First-principles data

When Ca$_{3}$La$_{2}$YO$_{3}$(BO$_{3}$)$_{3}$ (C2, #5) is calculated with r2SCAN, the magnetic moment per atom is 0.0 μB/atom. We ran HSE06 on PbMg(CO$_{3}$)$_{2}$ (R32, #155) and found that its calculated direct band gap is 5.48 eV. We ran optB86b-vdW on MgGa$_{2}$As$_{2}$S$_{4}$ (R$\bar{3}$m, #166) and found that its mass density is 3.77 g/cm³ and its signed distance to the hull of all other phases (positive above) is 12 meV per atom. We ran PBE on Sc$_{3}$IrC$_{4}$ (Immm, #71) and found that its calculated VBM–CBM gap is 0.0 eV. We ran r2SCAN on Ga (Cmce) (+1% uniaxial strain along [100], other dimensions held) and found that its near-Fermi-level density of states (DOS, window half-width ≈ 0.2 eV) is 0.170 states/eV per atom, its average Fermi velocity is 8.120 10⁵ m/s, its orientationally averaged unscreened plasma frequency is 5.709 eV, its direction-averaged resistivity scaling figure of merit (ρ$_{0λ}$) is 18.65 10⁻¹⁶ Ω m² and its longitudinal stress in uniaxial tension (+) or compression (−) is 0.869 GPa. We ran HSE06@PBE on MgZn2Te3 (I-4m2) and found that its calculated VBM–CBM gap is 2.4 eV. We ran r2SCAN on ZrTiB$_{2}$C (R3m, #160) and found that its magnetic moment per atom is 0.0 μB/atom. We ran HSE06 on Na$_{6}$H$_{2}$TeS (P4/mmm, #123) and found that its calculated VBM–CBM gap is 3.5 eV. When niobium ((001) plane strained biaxially by +1.5%) is calculated with LAK, the mean atomic volume is 20 Å³/atom. In experiments on unstrained Nb (Im-3m), the volume is 17.98 Å³/atom (diffraction). When Ba2N (R-3m) is calculated with r2SCAN, the mass density is 4.49 g/cm³, the cohesive energy (E$_{coh}$) is 3.54 eV atom⁻¹ and the density of states at the Fermi level is 0.59 per eV per atom. We ran GFN1-xTB (tight binding) on BN (Fmm2) (-3.6% biaxial strain in the (010) plane, other dimensions held) and found that its lowest ω$_{opt}$(Γ) (< 0 if imaginary) is 571.5 1/cm. We ran RPBE on rhombohedral perovskite potassium niobate (-2.25% (0001) biaxial strain, out-of-plane dimension fixed) and found that its E$_{strain}$ is 11.39 meV per atom and its mean in-plane normal stress in the tension-positive convention is -5.553 GPa. When HgMgS$_{2}$ (P3m1, #156) is calculated with PBEsol, the mean atomic volume is 24 Å³/atom. When LaBiOS2 (P21/m) is calculated with r2SCAN, the conduction-band effective mass is 0.26 m_e. When LiMnP (P4/nmm) is calculated with r2SCAN+rVV10, the incompressibility is 55 GPa. When Ac$_{2}$PtPb (Fm$\bar{3}$m, #225) is calculated with r2SCAN, the mass density is 11.28 g/cm³, the cohesive energy (E$_{coh}$) is 4.68 eV atom⁻¹ and the density of states at the Fermi level is 0.063 per eV per atom. When NiInCl$_{3}$ (P4/mbm, #127) is calculated with r2SCAN+U+rVV10, the mass density is 4.20 g/cm³ and the signed distance to the hull of all other phases (positive above) is 153 meV per atom. When K$_{2}$ZnSnSe$_{4}$ (I$\bar{4}$, #82) is calculated with r2SCAN+rVV10, the magnetic moment per atom is 0.0 μB/atom. When gold is calculated with r2SCAN, the mass density is 18.65 g/cm³, the signed distance to the hull of all other phases (positive above) is 2 meV per atom, the cohesive energy (E$_{coh}$) is 3.42 eV atom⁻¹ and the density of states at the Fermi level is 0.27 per eV per atom. Experimentally, it has a density of 19.3 g/cm³ (native gold) and a cohesive energy of 87.3 kcal/mol (fcc, heat of sublimation). When Ir$_{2}$RhPt (I4/mmm, #139) is calculated with SevenNet-l3i5 (machine-learned potential), the lowest ω$_{opt}$(Γ) (< 0 if imaginary) is 96.30 1/cm. When SrCa$_{2}$F$_{6}$ (I4/mmm, #139) (+2% (001) biaxial strain, out-of-plane dimension fixed) is calculated with PBE, the E$_{strain}$ is 6.230 meV per atom and the mean in-plane normal stress in the tension-positive convention is 3.221 GPa. When Mn$_{3}$PtBe (R3m, #160) is calculated with r2SCAN, the E$_{f}$ is -0.3 eV atom⁻¹. We ran PET-OMat-S+D3(BJ) (machine-learned potential) on Sr$_{2}$CP$_{2}$Cl$_{2}$ (C2/m, #12) ((001) plane strained biaxially by -3%) and found that its lowest ω$_{opt}$(Γ) (< 0 if imaginary) is 47.74 1/cm. We ran r2SCAN+rVV10 on AgScSe$_{2}$ (P$\bar{3}$m1, #164) and found that its E$_{f}$ is -1.3 eV atom⁻¹. When BaLu$_{2}$F$_{8}$ (C2, #5) is calculated with PBE0, the E$_{f}$ is -4.2 eV atom⁻¹. When thorium monotelluride (Fm$\bar{3}$m, #225) is calculated with r2SCAN+rVV10, the E$_{f}$ is -1.2 eV atom⁻¹. When BaSn$_{2}$Bi (P4/mmm, #123) is calculated with r2SCAN, the planar-surface α$_{s}$ is 23 %, the plasmonic quality factor −ε$_{1}$/ε$_{2}$ at 532 nm is 1.48, the reflectance at 532 nm is 77 %, the light transmittance τ$_{v}$ of a layer of thickness 10 nm under daylight illumination is 25 % and the reflectivity difference ΔR between polarisations at λ = 532 nm is 3 points. We ran rev-vdW-DF2 on ceria (cerium dioxide) (Fm$\bar{3}$m, #225) (under 6 GPa pressure) and found that its mean atomic volume is 13 Å³/atom. Measurements on CeO2 (Fm-3m) at ambient pressure find a volume of 13.18 Å³/atom (298 K, diffraction). When MgAlCH (P3m1, #156) is calculated with r2SCAN, the E$_{f}$ is -0.1 eV atom⁻¹. We ran PW91 on wurtzite magnesium selenide ((0001) plane strained biaxially by -2%) and found that its calculated VBM–CBM gap is 2.7 eV. In experiments on unstrained MgSe (zincblende, F-43m), the band gap is 4.0 eV. When Cs2CrTiCl6 (C2/m) is calculated with r2SCAN+rVV10 (remark: the magnetic order is undecided), the maximum on-site magnetic moment is 3.32 μ_B, the μ_0M_s is 0.00 T and the energy of the lowest non-ferromagnetic order relative to the ferromagnetic state is -116 meV per magnetic atom. We ran PBE on Ca$_{3}$CrN$_{3}$ (Cmcm, #63) and found that its mass density is 3.25 g/cm³, its signed distance to the hull of all other phases (positive above) is -43 meV per atom, its cohesive energy (E$_{coh}$) is 4.59 eV atom⁻¹ and its density of states at the Fermi level is 0.10 per eV per atom.